Experiments find that MgAs4 (P41212, Z = 4, X-ray diffraction) has a volume of the conventional unit cell of 458.1 Å³.
Experiments find that CoB (Pnma, Z = 4, powder X-ray diffraction) has a volume of the conventional unit cell of 63.17 Å³.
Experiments find that CsCl (CsCl type, Pm-3m, 2 atoms per cell, 298 K) has a volume of the conventional unit cell of 68.92 Å³.
Experiments find that Sc2O3 (Ia-3, Z = 16) has a volume of the conventional unit cell of 954.5 Å³.
Experiment gives CaCo2Ge2 (I4/mmm, Z = 2) a volume of the conventional unit cell of 165.3 Å³.
Experiments find that NaHg2IO2 (P6222, 18 atoms per cell, diffraction) has a volume of the conventional unit cell of 387 Å³.
Experiment gives Mn2Mo3O8 (P63mc, 26 atoms per cell, 12 K, X-ray powder diffraction) a volume of the conventional unit cell of 298.5 Å³.
Experiment gives Cu3Al (β1, BiF3 type, Fm-3m, 16 atoms per cell, listed for 300-600 C) a volume of the conventional unit cell of 199.2 Å³.
Experiments find that KH2AsO4 (H2_2 (KH2PO4 type), I-42d, Z = 4) has a volume of the conventional unit cell of 415.1 Å³.
Experiments find that ScPd2Pb (Fm-3m, Z = 4, powder X-ray diffraction) has a volume of the conventional unit cell of 291.4 Å³.
Experiment gives C12H10CuN12 (P-1, 35 atoms per cell, 293 K, diffraction) a volume of the conventional unit cell of 382.2 Å³.
Experiments find that Pu (ε, Im-3m, 2 atoms per cell, high-temperature phase) has a volume of the conventional unit cell of 48.02 Å³.